When B1 RbCl is calculated with PET-OMAD-S (machine-learned potential), the linear CTE α<sub>avg</sub> (300 K) is 37.44 ×10⁻⁶ K⁻¹, the Grüneisen constant γ at 300 K is 1.565, the C<sub>p</sub>(300 K) is 51.62 J/(mol K) and the absolute entropy at 298.15 K is 95.90 J/(mol K). As measured, it has a linear thermal expansion coefficient of 40.2 10⁻⁶/K (295 K, compiled room-temperature measurements), a Grüneisen parameter of 0 (NaCl structure, low-temperature limit (T to 0 K)), a heat capacity of 52.41 J/(mol K) (298 K) and a standard entropy of 95 J/(mol K) (298 K). We ran PET-OMAD-S (machine-learned potential) on AlB2-type HfB<sub>2</sub> (P6/mmm) and found that its lowest optical phonon frequency at Γ (imaginary shown as negative) is 417.0 cm-1, its linear CTE α<sub>avg</sub> (300 K) is 5.080 ×10⁻⁶ K⁻¹, its basal-plane linear expansion coefficient α<sub>⊥</sub> at 300 K is 2.963 ×10⁻⁶ K⁻¹, its linear thermal expansion coefficient parallel to the c axis at 300 K is 9.316 ×10⁻⁶ K⁻¹, its Grüneisen constant γ at 300 K is 1.200 and its C<sub>p</sub>(300 K) is 50.58 J/(mol K). In experiments on it, the linear thermal expansion coefficient is 6.6 10⁻⁶/K (mean coefficient, dilatometry), the linear thermal expansion coefficient is 6.39 10⁻⁶/K (polycrystal, in the basal plane, 298 to 1023 K, high-temperature X-ray diffraction), the linear thermal expansion coefficient is 6.81 10⁻⁶/K (along c, 300 to 1000 K, X-ray diffraction) and the heat capacity is 49.45 J/(mol K) (AlB2 type).